First-principles data

At the HSEsol level, Bi12TiO20 in I23 shows a lattice constant a of 10.099 Å. When it is measured, a = 10.176 Å (γ, bcc sillenite).
At the r2SCAN meta-GGA level, trigonal ordered Cs0.5Rb1.5KAs in P3m1, #156 shows a lattice constant a of 5.902 Å, a lattice parameter c of 11.05 Å, a density ρ of 3.075 g cm⁻³, an average nearest-neighbor distance ⟨dNN⟩ of 3.527 Å, a shortest As–X distance (X in the first shell) of 3.407 Å and a longest As–X distance (X = first-shell neighbor) of 3.886 Å.
According to r2SCAN meta-GGA, substitutional chlorine on the phosphorus site (Cl_P) (site 1 of 5) in monoclinic BeP2 in C2/c, #15 (substitution level 1/48) has a lattice constant a of 10.06 Å, a b lattice parameter of 10.12 Å, a lattice parameter c of 7.907 Å, an average distance from the impurity site to the 4 nearest atoms of 2.483 Å and an atomic volume change ΔΩ/Ω0 of 0.931 %.
At the vdW-DF3-opt2 level, α-Dy2S3 shows a lattice constant a of 7.232 Å, a b lattice parameter of 3.858 Å and a lattice parameter c of 15.058 Å. In experiments on Dy2S3 (Pnma), a = 7.284, b = 3.881, c = 15.143 Å (diffraction, on the paper's own axes).
At the r2SCAN meta-GGA level, monoclinic Ca3Ga4Si2 in C2/m, #12 (under uniaxial strain of -2% in the [100] direction) shows a lattice constant a of 11.17 Å, a b lattice parameter of 4.159 Å, a lattice parameter c of 8.463 Å, a density ρ of 3.878 g cm⁻³, an average nearest-neighbor distance ⟨dNN⟩ of 2.644 Å and a shortest Ga–X distance (X in the first shell) of 2.388 Å.
At the r2SCAN meta-GGA level, rutile O2Sn in P42/mnm, #136 shows a lattice constant a of 4.760 Å and a lattice parameter c of 3.201 Å. In experiments on it, a = 4.738, c = 3.187 Å (tetragonal).
According to HSE06 hybrid DFT, YInO3 in P63cm has a lattice constant a of 6.279 Å and a lattice parameter c of 12.24 Å. As measured, it has a = 6.26, c = 12.249 Å (hexagonal YMnO3 type).
At the AM05 level, CeRhAs in Pnma shows a lattice constant a of 7.100 Å, a b lattice parameter of 4.333 Å and a lattice parameter c of 7.356 Å. Experimentally, CeRhAs (Pnma) has a = 7.535, b = 4.308, c = 7.365 Å (on the paper's own axes).
According to r2SCAN meta-GGA, hexagonal Pd2Sc3Zn3 in P-62m, #189 has a lattice constant a of 6.948 Å and a lattice parameter c of 3.440 Å.
At the r2SCAN meta-GGA level, trigonal SnTe in P-3m1, #164 shows a lattice constant a of 4.398 Å and a lattice parameter c of 7.867 Å.
At the revPBE level, beta-Ga2O3 in C2/m shows a lattice constant a of 12.560 Å, a b lattice parameter of 3.102 Å, a lattice parameter c of 5.914 Å and a unit cell parameter beta of 103.68 °. When it is measured, a = 4.982, c = 13.433 Å (298 K, on the paper's own axes).
According to r2SCAN meta-GGA, tetragonal BaHfN2 in P4/nmm, #129 has a lattice constant a of 4.122 Å, a lattice parameter c of 8.396 Å, a density ρ of 8.003 g cm⁻³ and an average nearest-neighbor distance ⟨dNN⟩ of 2.228 Å. As measured, BaHfN2 (P4/nmm) has a = 4.128, c = 8.382 Å (powder, diffraction).
According to GGA-PBEsol, monoclinic F6MgTi in C2/m, #12 (remark: doubtful) has a lattice constant a of 9.429 Å and a lattice parameter c of 5.444 Å.
At the r2SCAN meta-GGA level, trigonal CsF6HgLi in P312, #149 shows a lattice constant a of 5.418 Å, a lattice parameter c of 6.601 Å, a density ρ of 4.496 g cm⁻³ and an average nearest-neighbor distance ⟨dNN⟩ of 2.137 Å.
According to r2SCAN meta-GGA, tetragonal Li4O5U in I4/m, #87 ((001) in-plane biaxial strain of +2.25%) has a lattice constant a of 6.840 Å, a lattice parameter c of 4.389 Å, a density ρ of 5.592 g cm⁻³, an average nearest-neighbor distance ⟨dNN⟩ of 2.033 Å, a shortest U–X distance (X in the first shell) of 2.030 Å and a longest U–X distance (X = first-shell neighbor) of 2.194 Å. Experiment gives unstrained Li4O5U (I4/m) a = 6.736, c = 4.457 Å (298 K, powder neutron diffraction).
According to r²SCANh, Ba2Cu4O8Y (Y124) has a lattice constant a of 3.838 Å, a b lattice parameter of 27.192 Å and a lattice parameter c of 3.860 Å. In experiments on it, a = 3.868, b = 27.15, c = 3.834 Å (11 K, diffraction, on the paper's own axes).
At the AM05 level, monoclinic HKO in P21/c, #14 shows a lattice constant a of 5.587 Å, a b lattice parameter of 3.975 Å, a lattice parameter c of 7.948 Å and a unit cell parameter beta of 111.16 °. Experiment gives it a = 5.947 Å (77 K, neutron powder diffraction, on the paper's own axes).
At the r2SCAN meta-GGA level, cubic AlNbRu2 in Fm-3m, #225 shows a lattice constant a of 6.154 Å, a density ρ of 9.177 g cm⁻³, an average nearest-neighbor distance ⟨dNN⟩ of 2.665 Å, a shortest Al–X distance (X in the first shell) of 2.665 Å and a longest Al–X distance (X = first-shell neighbor) of 2.665 Å. Experimentally, AlNbRu2 (Fm-3m) has a = 6.15 Å (295 K, powder X-ray diffraction).
At the LAK level, spinel Co2O4Zn shows a lattice constant a of 8.158 Å. Experimentally, it has a = 8.047 Å (spinel).
At the r2SCAN meta-GGA level, Ag2CO3 in P21/m (at 12 GPa) shows a lattice constant a of 2.920 Å, a b lattice parameter of 9.407 Å, a lattice parameter c of 4.738 Å, a density ρ of 7.047 g cm⁻³, an average nearest-neighbor distance ⟨dNN⟩ of 1.595 Å and a shortest O–X distance (X in the first shell) of 1.278 Å. In experiments on Ag2CO3 (P21/m), a = 4.852, b = 9.553, c = 3.255 Å (diffraction structure refinement, on the paper's own axes). In experiments on Ag2CO3 (P21/m) at ambient pressure, the density is 6.08 g/cm³ (298 K).
According to HSE06 hybrid DFT, tetragonal K3NaSe8Sn3 in P4/nbm, #125 has a lattice constant a of 8.315 Å and a lattice parameter c of 13.815 Å.
According to AM05, σ-Ta2Al in P42/mnm has a lattice constant a of 9.841 Å and a lattice parameter c of 5.156 Å. When Ta2Al (P42/mnm) is measured, a = 9.828, c = 5.232 Å (Nb2Al type).
At the r2SCAN meta-GGA level, trigonal BGa2P3 in P3m1, #156 (under uniaxial strain of +2.4% in the [0001] direction) shows a lattice constant a of 3.632 Å, a lattice parameter c of 9.247 Å, a density ρ of 3.823 g cm⁻³, an average nearest-neighbor distance ⟨dNN⟩ of 2.174 Å, a shortest P–X distance (X in the first shell) of 1.985 Å and a longest P–X distance (X = first-shell neighbor) of 2.392 Å.
At the revPBE level, fangite (AsS4Tl3) (remark: it relaxed far from the starting structure) shows a lattice constant a of 9.904 Å, a b lattice parameter of 11.956 Å and a lattice parameter c of 9.595 Å. Experimentally, it has a = 8.894, b = 10.855, c = 9.079 Å (diffraction, on the paper's own axes).